Simulation summary

La3Fe2Si2N3 (I4/mmm, no. 139) was studied in r2SCAN meta-GGA, where its Fe local moment equals 2.18 Bohr magnetons and its Si local moment equals -0.04 Bohr magnetons. Within r2SCAN meta-GGA, FeCo4Ni8 (C2/m) is found to have a Fe local moment of 3.02 Bohr magnetons. Mg2Ir3Zn intermetallic (P63/mmc, no. 194) was studied in r2SCAN meta-GGA, where its Zn quadrupolar coupling constant C_Q (absolute value) equals 26.3 MHz and its Zn NQR frequency ν_NQR (highest line) equals 7.88 MHz. Within r²SCAN+rVV10, SnGeTe2 (R-3m, no. 166) is found to have a valence-band separation E_v1 − E_v2 of 1.76 eV. SnBiSb2 (R-3m) was studied in r²SCAN+rVV10, where its N(E_F) equals 0.50 per eV per atom. Within r2SCAN meta-GGA, Co3Pt5 (Cmmm) is found to have a per cent change in a-axis length for a unit-cell volume change of 1 per cent of 0.33, a per cent change in b-axis length for a unit-cell volume change of 1 per cent of 0.37 and a percentage change in lattice constant c for a volume change of 1% of 0.31. Within r²SCAN+U, NaMg2VF8 (Cmmm) is found to have an E_hull of 31 meV per atom and a ρ of 3.25 g cm⁻³. Within r2SCAN meta-GGA, the lanthanum indium silicide La6InSi2 (Immm, no. 71) is found to have an elastic constant C44 of 27.1 GPa, an elastic constant C55 of 18.3 GPa and an elastic constant C66 of 20.6 GPa. Within r²SCAN+rVV10, Ag3Pt3Te8 (R-3m) is found to have a V/N of 27.1 Å³ per atom. Within GGA-PBEsol, the titanium zirconium molybdenum carbide TiZr3Mo2C3 (P3m1, no. 156) is found to have a lowest zone-center optical phonon frequency (negative if imaginary) of -42.86 cm-1. Within PET-OMAD-S (machine-learned potential), the copper cadmium gallium sulfide CuCdGaS3 (Cm, no. 8) ((001)-plane biaxial strain: +3%, cell clamped out of plane) is found to have a lowest zone-center optical phonon frequency (negative if imaginary) of 63.31 cm-1. Within r2SCAN meta-GGA, TiCuB (Cmcm) is found to have a Cu quadrupolar coupling constant C_Q (absolute value) of 2.77 MHz, a Cu NQR frequency ν_NQR (highest line) of 1.55 MHz, a B-site V_zz of 0.26 ×10²¹ V/m², a B-site field-gradient asymmetry parameter of 0.58, a B quadrupolar coupling constant C_Q (absolute value) of 0.257 MHz and a B NQR frequency ν_NQR (highest line) of 0.135 MHz. the palladium gallium arsenide Pd5GaAs (P4/mmm, no. 123) was studied in r2SCAN meta-GGA, where its unscreened Drude plasma frequency ħω_p equals 3.09 eV, its minimum principal-axis bare plasma energy ħω_p,min equals 2.97 eV, its plasmonic quality factor −ε_1/ε_2 at 633 nm equals 0.30, its solar absorptivity of the opaque material equals 36 %, its visible light transmittance of a 10 nm film equals 18 % and its energy width ΔE of the hyperbolic window equals 0.00 eV. Within DSH, the barium indium oxide BaIn2O4 (Fd-3m, no. 227) (pressure: 6 GPa) is found to have a calculated band gap E_g of 4.52 eV. In experiments on BaIn2O4 (monoclinic, P21/c) at ambient pressure, the band gap is 2.8 eV (powder, diffuse reflectance). the yttrium ruthenium antimonide YRu2Sb2 (I4/mmm, no. 139) was studied in r2SCAN meta-GGA (remark: metallic, and in good metals electrons carry most of the heat), where its bulk modulus divided by modulus of rigidity equals 2.89, its longitudinal sound velocity v_L equals 4.71 km s⁻¹, its transverse speed of sound equals 2.29 km s⁻¹, its v_m equals 2.58 km s⁻¹, its Debye temperature equals 278 K and its minimum lattice thermal conductivity equals 0.68 W/mK. Within r2SCAN meta-GGA, the sodium copper aluminum selenide NaCuAl2Se4 (I-42m, no. 121) is found to have a valence-band separation E_v1 − E_v2 of 0.00 eV. the mercury zinc sulfide Hg3Zn2S5 (R3m, no. 160) was studied in HSE06 hybrid DFT (remark: doubtful: it includes the strain energy of another functional's geometry), where its ΔH_f equals -0.47 eV atom⁻¹. Within r2SCAN meta-GGA, Sc2ZrAl3 (Imma) is found to have a distance between the nearest zirconium and aluminum atoms of 2.98 Å and a distance between the nearest scandium and aluminum atoms of 2.99 Å. the scandium aluminum nitride ScAlN2 (Amm2, no. 38) was studied in GGA-PBEsol, where its V/N equals 9.9 Å³ per atom. Si on Al's site in Cu2Al2Te3S (C2) (in the growth that favours it most) was studied in r²SCAN+rVV10 with HSE06 band edges, where its energy of defect formation with the Fermi level at the gap centre equals 1.41 eV. Within r²SCAN+U, the silver molybdenum oxide Ag12Mo4O17 (P-4, no. 81) is found to have a net magnetization of 0.00 Bohr magnetons per atom. MoCoP (P21/m) was studied in r2SCAN meta-GGA, where its V/N equals 12.0 Å³ per atom. Within HSE06+D3, N3Cl (Cmc21, no. 36) (pressure: 4 GPa) is found to have a calculated band gap E_g of 3.54 eV. LaMg11Zn intermetallic (C2/m, no. 12) was studied in r2SCAN meta-GGA, where its Zn quadrupolar coupling constant C_Q (absolute value) equals 4.20 MHz and its Zn NQR frequency ν_NQR (highest line) equals 1.12 MHz.